Simulation summary

cubic Na₂WO₄ by optB88-vdW → formation energy -2.39 eV/atom; vs expt.: formation enthalpy -1545 kJ/mol (reaction calorimetry)
VMoPtNi in Pmmm by HSE06 → formation energy -0.27 eV/atom